DFT results

* CaCdGe (P$\bar{6}$2m, No. 189): PBEsol, quasi-harmonic to first order, at constant pressure constant-pressure heat capacity at 300 K calculated with PBEsol 74.4 J/(mol K)
* alpha-TiO (C2/m): PBEsol+DMFT at 600 K proportion of states on the magnetic ions at the poorer edge of the DMFT band gap, defined as 0 if the gap is absent or set by a broad band 0.0 %, electronic heat capacity coefficient by DMFT 1.60 mJ/(mol K²)
* ZnTe (zinc telluride), pressurized to 1.5 GPa: DFT-PBEsol directionally averaged linear coefficient of thermal expansion (CTE) at 300 K 6.468 ppm/K, Grüneisen constant γ at 300 K 0.761, isobaric heat capacity at 300 K 48.12 J/(mol K), 298.15 K entropy 80.90 J/(mol K) [experimental value: ZnTe (F-43m) at ambient pressure: linear thermal expansion coefficient 8.2 10⁻⁶/K (300 K), standard entropy 78.2 J/(mol K) (298 K); ZnTe (cubic, F-43m) at ambient pressure: heat capacity 51 J/(mol K) (300 K); ZnTe (zincblende, F-43m) at ambient pressure: Grüneisen parameter 0.07 (low-temperature limit, from thermal expansion)]
* hexagonal close-packed metallic lithium (Li): DFT-PBEsol lowest zone-center optical phonon frequency (negative if imaginary) 95.63 cm⁻¹, directionally averaged linear coefficient of thermal expansion (CTE) at 300 K 35.38 ppm/K, linear thermal expansion coefficient perpendicular to the c axis at 300 K 28.35 ppm/K, α$_c$ at 300 K 49.43 ppm/K, Grüneisen constant γ at 300 K 0.767, isobaric heat capacity at 300 K 23.45 J/(mol K) [experimental value: Li (Im-3m): linear thermal expansion coefficient 45 10⁻⁶/K (298 K), linear thermal expansion coefficient 46 10⁻⁶/K (298 K, CRC Handbook value), Grüneisen parameter 0.81; Li (bcc, Im-3m): linear thermal expansion coefficient 46 10⁻⁶/K (300 K), heat capacity 25 J/(mol K)]
* Al$_3$PAs$_2$ (P3m1, No. 156): DFT-PBEsol 298.15 K entropy 153.66 J/(mol K)
* rocksalt magnesium sulphide (MgS) (Fm$\bar{3}$m, No. 225): DFT-PBEsol directionally averaged linear coefficient of thermal expansion (CTE) at 300 K 15.00 ppm/K, Grüneisen constant γ at 300 K 1.653, isobaric heat capacity at 300 K 46.00 J/(mol K), 298.15 K entropy 50.32 J/(mol K) [experimental value: linear thermal expansion coefficient 14.6 10⁻⁶/K (cubic), heat capacity 45.6 J/(mol K) (298.15 K, evaluated compilation), standard entropy 50.3 J/(mol K) (niningerite, 298.15 K)]
* Sc$_2$WO$_6$ (P2$_1$2$_1$2$_1$, No. 19): a learned potential, harmonic, on a structure that the potential relaxed and DFT didn't upper-to-lower edge frequency ratio of the lowest phonon band gap (machine-learning potential, 1 if no gap) 1.05, zero-point vibrational energy (ZPVE) from a machine-learning interatomic potential 72.7 meV/atom, vibrational contribution to the entropy at T = 298 K (ML potential) 155.7 J/(mol K)
* Sr7La2O10 (R-3m): PET-MAD, harmonic (on a structure that the potential relaxed and DFT didn't) upper-to-lower edge frequency ratio of the lowest phonon band gap (machine-learning potential, 1 if no gap) 1, zero-point vibrational energy (ZPVE) from a machine-learning interatomic potential 41.7 meV/atom, vibrational contribution to the entropy at T = 298 K (ML potential) 532 J/(mol K), lattice specific heat C$_v$ at 298 K (harmonic phonons, ML potential) 424 J/(mol K)
* ThSe (thorium monoselenide) (P4/nmm, No. 129), at: M: r2SCAN+rVV10, harmonic, at constant volume harmonic heat capacity C$_V$ at 298 K (r2SCAN) 48.0 J/(mol K)
* AlB2-type chromium diboride (P6/mmm, No. 191), j: 0.8, double counting: fixed, kelvin: 600: PBEsol+DMFT at 600 K with J = 0.8 eV and a fixed double counting, paramagnetic band gap of the paramagnetic state from DMFT 0.0 eV, correlation-induced mass enhancement calculated with DMFT 4.3, γ$_{DMFT}$ per f.u. 31.1 mJ/(mol K²), DMFT long-time local moment along one axis in the paramagnetic state, maximum over sites 1.5 Bohr magnetons, largest DMFT instantaneous on-site magnetic moment (z component) 2.40 Bohr magnetons [experimental value: CrB2 (P6/mmm): band gap 0 eV (a metal, no gap), Sommerfeld coefficient 13.59 mJ/(mol K²)]
* KCdBi (P4/nmm, No. 129): DFT-PBEsol lowest zone-center optical phonon frequency (negative if imaginary) 26.84 cm⁻¹, directionally averaged linear coefficient of thermal expansion (CTE) at 300 K 26.43 ppm/K, linear thermal expansion coefficient perpendicular to the c axis at 300 K 24.25 ppm/K, α$_c$ at 300 K 30.79 ppm/K, Grüneisen constant γ at 300 K 1.375, isobaric heat capacity at 300 K 76.14 J/(mol K)
* Na$_2$MgSnTe$_4$ (I$\bar{4}$2m, No. 121), element: Na: PBEsol, harmonic PBEsol first phonon gap edge ratio (upper/lower, 1 if gapless) 1.17, ZPE (PBEsol) 19.6 meV/atom, vibrational contribution to the entropy at T = 298 K from DFT-PBEsol 374.4 J/(mol K), constant-volume heat capacity at 298 K (PBEsol, harmonic approximation) 193.6 J/(mol K), normalized first moment of the Na partial phonon DOS (PBEsol) 92 cm⁻¹, 1D u$_{rms}$ (Na, 298 K, PBEsol) 0.245 Å
* OsPdP$_6$ (C2/m, No. 12): PBEsol, quasi-harmonic to first order, at constant pressure, with the electrons' part, if any constant-pressure heat capacity at 300 K calculated with PBEsol 168.0 J/(mol K)
* caesium silver antimony chloride double perovskite (Cs2AgSbCl6) (Fm$\bar{3}$m, No. 225): DFT-PBEsol lowest zone-center optical phonon frequency (negative if imaginary) 18.56 cm⁻¹, orientationally averaged electronic relative permittivity ε$_r$,∞ 4.845, directionally averaged linear coefficient of thermal expansion (CTE) at 300 K 27.91 ppm/K, Grüneisen constant γ at 300 K 1.899, isobaric heat capacity at 300 K 254.5 J/(mol K), 298.15 K entropy 491.0 J/(mol K)
* Na2MgF4 (Pbam): PET-MAD, by thermodynamic integration uMLIP-predicted melting point 972 K, ΔH$_{fus}$ (uMLIP) 74.9 kJ/mol, ΔV/V on melting (uMLIP) 11.5 %
* NbRuNiSi$_2$ (I$\bar{4}$m2, No. 119): DFT-PBEsol lowest zone-center optical phonon frequency (negative if imaginary) 119.3 cm⁻¹, directionally averaged linear coefficient of thermal expansion (CTE) at 300 K 7.716 ppm/K, Grüneisen constant γ at 300 K 1.884, isobaric heat capacity at 300 K 110.90 J/(mol K), 298.15 K entropy 131.75 J/(mol K)
* NaBaTeF (P4/nmm, No. 129), element: Na: a learned potential, harmonic, at constant volume, on a structure that the potential relaxed and DFT didn't lattice specific heat C$_v$ at 298 K (harmonic phonons, ML potential) 95.2 J/(mol K)
* NaTiS$_2$ (sodium titanium disulfide) (R$\bar{3}$m, No. 166): PET-OMAD-S (machine-learned potential) 298.15 K entropy 111.56 J/(mol K)
* Hf$_2$MoGe$_2$ (P4/mbm, No. 127), element: Ge: PBEsol, harmonic, at constant volume constant-volume heat capacity at 298 K (PBEsol, harmonic approximation) 117.0 J/(mol K)
* KInAt4 (I-42m), temperature: 300: self-consistent phonons (a learned potential corrected by r2SCAN, on DFT's structure as the potential relaxed it when warm) SCPH phonon entropy S$_{ph}$(300 K) from an ML potential with an r²SCAN correction 377.4 J/(mol K), anharmonicity score at 300 K for classical nuclei from SCPH with an r²SCAN-corrected ML potential 0.40
* clausthalite (lead(II) selenide) (PbSe): DFT-PBEsol isobaric heat capacity at 300 K 51.08 J/(mol K), 298.15 K entropy 101.60 J/(mol K) [experimental value: heat capacity 50.2 J/(mol K) (298.15 K, evaluated compilation), standard entropy 102.5 J/(mol K) (298 K)]
* β-trimagnesium diarsenide (Mg3As2): DFT-PBEsol lowest zone-center optical phonon frequency (negative if imaginary) 109.4 cm⁻¹, directionally averaged linear coefficient of thermal expansion (CTE) at 300 K 16.75 ppm/K, linear thermal expansion coefficient perpendicular to the c axis at 300 K 14.97 ppm/K, α$_c$ at 300 K 20.32 ppm/K, Grüneisen constant γ at 300 K 1.549, isobaric heat capacity at 300 K 118.60 J/(mol K)
* RbLiSiO$_3$ (Cc, No. 9): a learned potential, harmonic, at constant volume, on a structure that the potential relaxed and DFT didn't lattice specific heat C$_v$ at 298 K (harmonic phonons, ML potential) 105.0 J/(mol K)
* Zr$_5$Rh$_3$N (P6$_3$/mcm, No. 193): a learned potential, quasi-harmonic to first order, at constant pressure, on a structure that the potential relaxed and DFT didn't constant-pressure heat capacity at 300 K from a machine-learning potential 211.5 J/(mol K)